{"formula": "Mg13Rh", "sg": "C2/m", "xc": "r2SCAN meta-GGA", "volume [Å³ per atom]": 21.2}
{"formula": "Cu2SiSe3", "sg": "Cmc21", "xc": "r2SCAN meta-GGA", "volume [Å³ per atom]": 20.7}
{"formula": "eta-carbide Nb4Ni2C", "xc": "r2SCAN meta-GGA", "volume [Å³ per atom]": 14.2}
{"formula": "Fe3Al", "sg": "R-3m", "xc": "r2SCAN meta-GGA", "volume [Å³ per atom]": 12.3}
{"formula": "Hf2Ta3Rh", "sg": "R-3m", "xc": "OFR2", "volume [Å³ per atom]": 18.6}
{"formula": "MgAg2Au6", "sg": "C2/m", "xc": "r2SCAN meta-GGA", "volume [Å³ per atom]": 17.9}
{"formula": "LuCr2Si2", "sg": "I4/mmm", "xc": "DFT (PBEsol)", "volume [Å³ per atom]": 15.1}
{"formula": "BaSnSeS2", "sg": "Pnma", "xc": "HSE06+D3", "volume [Å³ per atom]": 24.5}
{"formula": "Pd3Cu21Ag2Au10", "sg": "C2/m", "xc": "DFT (PBEsol)", "volume [Å³ per atom]": 13.5}
{"formula": "Co2PdCu2", "sg": "C2/m", "xc": "DFT (PBEsol)", "volume [Å³ per atom]": 11.7}
{"formula": "C8H6N2O2Se4", "sg": "P-1", "xc": "rVV10", "volume [Å³ per atom]": 13.0}
{"formula": "Ba2Pd4InSn3", "sg": "P-4m2", "xc": "r2SCAN meta-GGA", "volume [Å³ per atom]": 24.5}
{"formula": "La2Te2S", "sg": "Ibam", "xc": "r²SCAN+rVV10", "volume [Å³ per atom]": 33.3}
{"formula": "Ge2P2Se6", "sg": "R-3", "xc": "r²SCAN+rVV10", "volume [Å³ per atom]": 25.0}
{"formula": "Y2Zn5Ge", "sg": "Cmcm", "xc": "r2SCAN meta-GGA", "volume [Å³ per atom]": 18.3}
{"formula": "Mg4Cd3O7", "sg": "I4/mmm", "xc": "PET-OMAD-S (machine-learned potential)", "volume [Å³ per atom]": 11.2}
{"formula": "Co4Pt3", "sg": "I4/mmm", "xc": "r2SCAN meta-GGA", "volume [Å³ per atom]": 12.9}
{"formula": "BaCuScS3", "sg": "Cmcm", "xc": "r²SCAN+rVV10", "volume [Å³ per atom]": 21.1}
{"formula": "AsSeBr", "sg": "P21/m", "xc": "r²SCAN+rVV10", "volume [Å³ per atom]": 26.6}
{"formula": "WZ InP", "xc": "r²SCAN+rVV10", "volume [Å³ per atom]": 25.5, "measured": "InP (F-43m): volume = 25.27 Å³/atom (diffraction)"}
{"formula": "Hf6FeRu5", "sg": "Immm", "xc": "r2SCAN meta-GGA", "volume [Å³ per atom]": 16.7}
{"formula": "CaZn2", "sg": "Imma", "xc": "B3LYP", "volume [Å³ per atom]": 22.3}
{"formula": "Mn2NiPd8", "sg": "C2/m", "xc": "r2SCAN meta-GGA", "volume [Å³ per atom]": 14.6}
{"formula": "Bi2ScRhO6", "sg": "P21/c", "xc": "r2SCAN meta-GGA", "volume [Å³ per atom]": 12.6}
{"formula": "Ca9Sn3Si4O16I8", "sg": "P1", "xc": "r²SCAN+rVV10", "volume [Å³ per atom]": 21.2}
{"formula": "Cs3ScNp2S6", "sg": "C2/m", "xc": "r²SCAN+rVV10", "volume [Å³ per atom]": 28.7}
{"formula": "HfZr2Se4", "sg": "Pnnm", "xc": "r²SCAN+rVV10", "volume [Å³ per atom]": 22.1}
{"formula": "YNi4In8", "sg": "I4/mmm", "xc": "r2SCAN meta-GGA", "volume [Å³ per atom]": 18.5}
{"formula": "WMoGe4", "sg": "C2/m", "xc": "HSE03", "volume [Å³ per atom]": 14.9}
{"formula": "Ca5Pt3", "sg": "I4/mcm", "xc": "r2SCAN meta-GGA", "volume [Å³ per atom]": 24.1}
{"formula": "Sc3B4S", "sg": "P-6m2", "xc": "r2SCAN meta-GGA", "volume [Å³ per atom]": 11.8}
{"formula": "Ag3B5O9", "sg": "P-6m2", "xc": "r2SCAN meta-GGA", "volume [Å³ per atom]": 14.1, "measured": "Ag3B5O9 (P212121): volume = 10.33 Å³/atom (293 K, diffraction)"}